DFT results

r2SCAN predicts that Ba2PtH6 [Cmce] has a Bader charge of H of -0.47 e.

PBEsol gives NbZn2 [Fd-3m, #227] a lowest optical phonon at the zone centre (negative if imaginary) of 102.5 cm⁻¹, an electron-phonon coupling constant λ of 0.237 and an electrons' mean free path at 300 K of 8.909 nm.

r2SCAN gives ScReB4 [Cmmm, #65] a volume of 9.6 Å³ per atom.

r²SCAN+U+rVV10 predicts that Mn2VBr6 [Pnnm, #58] has a largest atomic moment of 4.54 μB, a magnetisation of 0.00 T and a lead of parallel spins over the best other order of -14 meV per magnetic atom.

PBE+D4 predicts that Zn4Se2STe [Pm] (+1.5% biaxial strain in the (010) plane) has a hole mass (harmonic mean over directions) of 0.232 m_e.

r2SCAN gives MnO [P21/c, #14] a net magnetic moment of 0.00 μB per atom.

SevenNet-l3i5 (machine-learned potential) predicts that TaNbC2 [P-6m2] has a shear modulus (Hill average) of 139.6 GPa, a Young's modulus (Hill average) of 361.9 GPa, an elastic constant C11 of 454.3 GPa, an elastic constant C12 of 193.6 GPa, an elastic constant C13 of 165.6 GPa and an elastic constant C33 of 756.6 GPa.

PBE predicts that WB [Pnma] has a bulk modulus of 338 GPa. In experiments on WB (I41/amd), the bulk modulus is 381 GPa (powder, radial X-ray diffraction in a diamond anvil cell to 36 GPa).

PET-OMAD-S (machine-learned potential) predicts that Ba2ZnWO6 [Fm-3m, #225] has a mean lattice thermal conductivity at 300 K of 3.781 W/(m K) and a mean lattice thermal conductivity at 300 K with a single isotope of each element of 3.803 W/(m K).

PBE gives NbWSi4 [Cmmm, #65] (remark: doubtful: it includes the strain energy of another functional's geometry) a formation energy of -0.41 eV per atom.

MACE-MPA-0 (machine-learned potential) predicts that the Ge_{In} defect in InAl2GaO6 [R3, #146] (substituted fraction x = 1/4) has a substitution energy of 0.65 eV.

r2SCAN predicts that BaPd2P4 [I4/mmm, #139] has a density of 5.64 g/cm³, an energy above competing phases of 19 meV/atom, a cohesive energy of 4.16 eV/atom and a states at Fermi level of 0.24 per eV per atom.

LDA gives YHg [Pm-3m, #221] a density of states within about 0.2 eV of the Fermi level of 1.091 states/eV per atom and a mean Fermi velocity of 3.462 10⁵ m/s.

r²SCAN+U gives NaScV3O5 [Pmc21, #26] a density of 4.65 g/cm³ and an energy above competing phases of 44 meV/atom.

PBEsol predicts that KF [Fm-3m] (at 5 GPa) has a lattice constant a of 5.099 Å, a density of 2.911 g/cm³, a mean distance to the nearest neighbour of 2.550 Å, a shortest distance from K to its first shell of neighbours of 2.550 Å, a longest distance from K to its first shell of neighbours of 2.550 Å and a change in volume of -10.56 %. When KF (Fm-3m) at ambient pressure is measured, a = 5.33 Å. When KF (cubic, Fm-3m) at ambient pressure is measured, the density is 2.48 g/cm³ (298 K).

PBEsol predicts that In2ScN3 [P-3m1] (remark: doubtful) has a mean electronic relative permittivity of 9.555 and a long-wavelength refractive index (mean over directions) of 3.091.

a learned potential, quasi-harmonic to first order, on a structure that the potential relaxed and DFT didn't predicts that γ-LiFeO2 [I41/amd] has a mean linear thermal expansion at 300 K by a learned potential of 14.6 10⁻⁶/K, a mean Grüneisen parameter at 300 K by a learned potential of 1.57, a thermal pressure coefficient at 300 K by a learned potential of 5.64 MPa/K, a thermal expansion along a at 300 K by a learned potential of 6.4 10⁻⁶/K, a thermal expansion along b at 300 K by a learned potential of 6.4 10⁻⁶/K and a thermal expansion along c at 300 K by a learned potential of 31.0 10⁻⁶/K.

r²SCAN+rVV10 predicts that AgZnGaTe3 [C2221, #20] has a density-of-states mass of the electrons of 0.10 mₑ, an electron mass in the lightest direction of 0.10 mₑ, an electron mass in the heaviest direction of 0.11 mₑ, an electrons' distance to the next band at their edge of 0.78 eV, a density-of-states mass of the holes of 0.82 mₑ and a hole mass in the lightest direction of 0.48 mₑ.

HSE06 predicts that Pb3TiO6 [R3] has a theoretical band gap of 2.82 eV.

PBE gives HoB2C2 [P4/mbm, #127] a density of 6.93 g/cm³, an energy above competing phases of -11 meV/atom and a states at Fermi level of 0.18 per eV per atom.

the Bethe-Salpeter equation (on r²SCAN's bands) gives Hg2SbF7 [C2/m, #12] a binding energy of the lowest singlet exciton by the Bethe-Salpeter equation of 0.894 eV, a height of the first bright exciton above the lowest singlet of 0.000 meV, a separation of the lowest singlet from the first that isn't dark of 0.000 meV, a total oscillator strength of the first bright exciton of 2.69 per nm³, a best-polarised oscillator strength of the first bright exciton of 8.1 per nm³ and a height of the lowest singlet exciton above the lowest triplet of 855.1 meV.

r2SCAN gives PdAuSnSb [P3m1] a formation energy of -0.28 eV per atom.

PBE gives the (110) facet of rock-salt CsCl [Fm-3m, #225] (12.2-Å-thick slab) a theoretical band gap of 4.25 eV. As measured, bulk CsCl (CsCl type, Pm-3m) has a band gap of 8.3 eV (mostly low-temperature values).

r²SCAN+rVV10 gives PbCuBS3 [P213, #198] a volume of 21.9 Å³ per atom.